First-principles data

* C24H38N6O4P2PdS4 (space group P-1): r2SCAN+rVV10 Vzz(P) -3.43 ×10²¹ V/m², electric field gradient asymmetry η at the phosphorus nucleus 0.92
* P-62m CaAgP(0001) on F-43m BAs(111)B: r2SCAN+rVV10 with HSE06 band edges valence band offset ΔEv (positive if lower in BAs) 0.20 eV, conduction band offset ΔEc (positive if lower in BAs) -1.41 eV
* ordered In0.25Ga0.75As0.5Sb0.5 (space group Pm): r2SCAN0 calculated energy gap 1.3 eV
* titanium monosulfide (space group P-6m2), pressurized to 8 GPa: hybrid DFT (HSE06) calculated energy gap 0.0 eV
* Tl3PuSb2Se6 (space group C2/m): r2SCAN+rVV10 Vzz(Sb) -2.52 ×10²¹ V/m², electric field gradient asymmetry η at the antimony nucleus 0.16, Sb quadrupolar coupling constant CQ (absolute value) 33.1 MHz, position of the highest-frequency peak in the antimony NQR spectrum 9.89 MHz
* LaYCo2Sn2C (space group Cm): DFT (r2SCAN) L* 73, a* 1, CIELAB b* 2, colour coordinate C* (CIELAB) 2
* amorphous B34Co18Fe48 alloy: DFT (r2SCAN) (remark: a learned potential made the glass) density 7.291 g cm⁻³, mean coordination number (MCN) 11.865, bond length (mean) 2.373 Å, formation energy per atom (E_form) -0.034 eV/atom
* Sr3FeTa2O9 (space group C2/m): hybrid DFT (HSE06) calculated energy gap 1.9 eV
* (110) Ag2SnTeS2 surface (space group Cmc21), AgSnTeS-terminated, with Ag beneath, from the bulk band edges: hybrid DFT (HSE06) surface ionisation energy 5.8 eV
* AlTaNi2 (space group P4/mmm): optB86b-vdW (remark: doubtful) ⟨vF⟩ 4.567 10⁵ m/s
* ordered Sn0.1Ge0.3Si0.6 (space group I-4m2), neutral Ge interstitial, 30-atom host supercell: DFT (r2SCAN) maximum atomic displacement in the host lattice 0.104 Å
* Y2RuPt3Al4 (space group P-4m2): DFT (r2SCAN) mean Bader atomic volume of yttrium 15.5 Å^3, mean Bader atomic volume of ruthenium 24.7 Å^3, mean Bader atomic volume of platinum 32.9 Å^3, mean Bader atomic volume of aluminum 6.8 Å^3
* a-Si0.54Ca0.27La0.19O1.635: r2SCAN+rVV10 (remark: a learned potential made the glass; this method failed its lab check; its conductivities tend to be low) κAF(100 K) 0.384 W/(m·K), κAF(150 K) 0.507 W/(m·K), κAF(200 K) 0.585 W/(m·K), κAF(250 K) 0.640 W/(m·K), κAF(400 K) 0.732 W/(m·K), κAF(500 K) 0.765 W/(m·K)
* YZr2Al (space group Cmcm): DFT (r2SCAN) R(450 nm) 53 %, R(550 nm) 48 %, R(633 nm) 54 %, R(650 nm) 55 %
* CoB (001)/Zn2SnO4 (011) [spinel (111)] junction, coincidence cell 2: r2SCAN+rVV10 (remark: this method failed a lab check: work of separation) work of separation (WoS) 3.14 J/m^2
* SrNiGa2 (space group Cmcm): DFT (r2SCAN) N_4d(EF) of Sr in states/(eV·Sr atom) 0.43, N_3d(EF) of Ni in states/(eV·Ni atom) 0.46, N_4s(EF) of Ga in states/(eV·Ga atom) 0.046, N_4p(EF) of Ga in states/(eV·Ga atom) 0.41
* cubic barium zirconate: hybrid DFT (HSE06) calculated minimum direct band gap 4.984 eV; vs experiment: smallest direct gap 4.89 eV (cubic perovskite, UV-visible transmittance)
* Ba2MgBiSb (space group Cmc21), Cr-on-Mg substitution: r2SCAN+rVV10 with HSE06 band edges no-phonon line energy for electron trapping by the defect in charge state 0 0.66 eV, lattice reorganization energy λ (e⁻ capture, initial q = 0) 0.18 eV, average phonon energy for electron capture in charge state 0 13 meV, lower limit on the Huang–Rhys factor for electron capture by a center of charge 0 13.6, classical barrier for electron capture by multiphonon emission at a center of charge 0 0.31 eV, Eem (radiative e⁻ capture, initial charge 0) 0.47 eV
* NaBeAs (space group P63/mmc): DFT (r2SCAN) Vzz(Na) -0.38 ×10²¹ V/m², electric field gradient asymmetry η at the sodium nucleus 0.00, Na quadrupolar coupling constant CQ (absolute value) 0.952 MHz, position of the highest-frequency peak in the sodium NQR spectrum 0.476 MHz, Vzz(Be) 0.94 ×10²¹ V/m², electric field gradient asymmetry η at the beryllium nucleus 0.00
* antiperovskite Mn3PtN (space group Pm-3m), (100) surface, ending in MnPt over Mn2N: DFT (r2SCAN) electron work function 4.7 eV
* V7Al (space group R-3m): DFT (r2SCAN) net magnetization 0.071 T, spin polarisation P(EF) -10 %
* C17H14NOP (space group P-1): r2SCAN+rVV10 minimum hydrogen–nitrogen bond distance d_min 1.04 Å, minimum carbon–hydrogen bond distance d_min 1.08 Å, minimum carbon–oxygen bond distance d_min 1.25 Å, minimum carbon–nitrogen bond distance d_min 1.36 Å, nearest-neighbour spacing d(C–C) 1.37 Å, minimum carbon–phosphorus bond distance d_min 1.82 Å
* chalcopyrite lithium indium diselenide: DFT (PBEsol) formation energy per atom -0.8 eV/atom
* Rh4Ga3Ge (space group P4/mmm): DFT (r2SCAN) ⟨q_Bader⟩(Rh) -0.59 e, ⟨q_Bader⟩(Ga) 0.64 e, ⟨q_Bader⟩(Ge) 0.42 e